First-principles data

At the r2SCAN+rVV10 level, Ba6AsS4 [Cmcm] shows a V/N of 35 Å3/atom.
According to r2SCAN+rVV10, rhombohedral TlScIn2Br6 [R-3] has a V/N of 34 Å3/atom.
According to r2SCAN, orthorhombic YSc3 [Cmcm] has a V/N of 27 Å3/atom.
According to SOGGA, tetragonal HfNiSiAs [P4/nmm] has a V/N of 15 Å3/atom.
According to r2SCAN, SrGeSeO6 [P-31c] has a V/N of 13 Å3/atom.
According to PET-OMat-S+D3(BJ) (machine-learned potential), half-Heusler TiFeTe has a V/N of 16 Å3/atom.
According to r2SCAN, tetragonal ScPdCu [I4mm] has a V/N of 16 Å3/atom.
According to r2SCAN, RbLiBr2 [Immm] has a V/N of 32 Å3/atom. Experiment gives RbLiBr2 (Cmcm) a volume of 31.56 Å³/atom (diffraction).
According to r2SCAN, CsAc(SeO3)2 [C2/c] has a V/N of 20 Å3/atom.
According to PET-OMat-S (machine-learned potential), Sn2SiGe2 [R3m] has a V/N of 28 Å3/atom.
At the r2SCAN+SOC level, monoclinic GaIn3P3Sb [Cm] shows a V/N of 26 Å3/atom.
At the r2SCAN level, rhombohedral BaSn2WO6 [R-3] shows a V/N of 16 Å3/atom.
According to r2SCAN, NiPt3Al6 [P3m1] has a V/N of 15 Å3/atom.
At the r2SCAN+rVV10 level, tetragonal WSi2 [I4/mmm] shows a V/N of 13 Å3/atom. When it is measured, the volume is 13.48 Å³/atom (diffraction).
At the r2SCAN level, orthorhombic CuBS2 [Pca2_1] shows a V/N of 14 Å3/atom.
According to rigid-ion Morse (force field), tetragonal Ba2CaSn2O7 [I4/mmm] (at 10 GPa) has a V/N of 14 Å3/atom.
According to r2SCAN+rVV10, Cd5TeS4 [P3m1] has a V/N of 27 Å3/atom.
According to r2SCAN, orthorhombic CsNa2CuO2 [Fmmm] has a V/N of 18 Å3/atom.
At the HSE06+D3 level, tetragonal NaHgCdGaPo4 [I-4] shows a V/N of 36 Å3/atom.
At the r2SCAN level, MgHf2O5 [Cc] (no spin) shows a V/N of 12 Å3/atom.
At the vdW-DF level, rhombohedral CdIn4P4Se [R3m] shows a V/N of 29 Å3/atom.
According to HSE06, monoclinic MgHgSe2 [Pm] has a V/N of 28 Å3/atom.
According to r2SCAN, rhombohedral Hf3NbC2N2 [R3m] has a V/N of 12 Å3/atom.
According to r2SCAN+U, triclinic K2CdNp3O12 [P-1] has a V/N of 19 Å3/atom.